crystal	space group	system	functional	remark	result
BiMgO3	R3	at 300 K	r²SCAN	-	frequency below which phonons contribute 50% of κL in 100 nm grains 54 cm^-1; frequency below which phonons contribute 90% of κL in 100 nm grains 225 cm^-1
AlCo₂GaMn₂Rh₂	P4̄m2	periodic 2/2 multilayer	PBEsol	-	calculated Eg 0.0 eV
N substituting for Ge at the NiGe(101)/Ge(111) interface	-	areal density 1.79 × 10¹⁴ cm⁻²	r²SCAN	another sort of site lies lower; an idealized interface; this method failed its lab check	solute segregation energy ΔE_seg referenced to a bulk-like site in Ge -2.10 eV; interface segregation energy with respect to a bulk-like site in NiGe -1.97 eV; E(impurity in NiGe) − E(impurity in Ge) -0.13 eV
Cu₂PS₅	P1	-	HSE06	-	largest magnitude of the magnetisation integrated over one Cu-centred atomic sphere 0.44 μB
LaTe3	Cmcm	-	PBE+D3	-	formation energy per atom -1.1 eV atom⁻¹
AlAsZr₂	Amm2	-	r²SCAN	-	imaginary part of the interband dielectric function at 3 eV 12; imaginary part of the interband dielectric function at 5 eV 10
4H-CSi	-	Rh substituting for C (Rh_C), position 2a, x/a = 0, y/b = 0, z/c = 0.19	HSE06	-	zero-phonon line for hole capture in charge state 0 2.50 eV; relaxation energy for hole capture in charge state 0 0.96 eV; average phonon energy for hole capture in charge state 0 49 meV; classical hole capture barrier (q = 0) 0.61 eV; emission maximum assuming radiative hole capture by a center of charge 0 1.54 eV; PL FWHM (300 K, hole capture, initial charge 0) 0.59 eV
Ca₂N₈Si₅	Pmn2₁	-	an estimate of Ce³⁺'s light (r²SCAN+U ΔSCF and a learned potential's force constants)	-	estimated Ce³⁺ Stokes shift 0.37 eV; estimated spectral width of each of the two luminescence bands of trivalent cerium at room temperature 242 meV
AsGa₅Te₄	R3m	-	an independent-particle absorption spectrum (r²SCAN, shifted to HSE06+D3's gap)	-	calculated optical absorption edge minus bandgap 0.95 eV
La2PdGa8	P4/mmm	-	r²SCAN	-	imaginary part of the interband dielectric function at 3 eV 9.5; imaginary part of the interband dielectric function at 5 eV 7.8
GeO₆PdTe	P3̄1c	-	r²SCAN	-	Pd-site μ_spin magnitude (incl. SOC) 1.36 μB
Zr3B2	P4/mbm	-	r²SCAN	-	formation energy per atom -0.5 eV atom⁻¹
AgAlCdTe₃	Cm	Si substituting for Al (Si_Al), in the growth environment that most promotes this defect	r²SCAN+rVV10 with HSE06 band edges	-	formation energy in the +1 charge state with the Fermi level at the valence band maximum 0.23 eV; formation energy in the 0 charge state with the Fermi level at the valence band maximum 1.01 eV; formation energy in the -1 charge state with the Fermi level at the valence band maximum 2.14 eV
FeGa₂S₄	P3̄m1	-	r²SCAN+rVV10	-	energy separation to the next valence band of the same spin 0.00 eV
C₁₀H₉ClN₂O₄	Pc	-	r²SCAN+rVV10	-	hull distance 543 meV/atom; crystal binding energy relative to isolated atoms 4.70 eV atom⁻¹; density 1.67 g cm⁻³
Cs2ZrCl4Br2	C2/m	-	vdW-DF2	-	volume per atom 34 Å^3/atom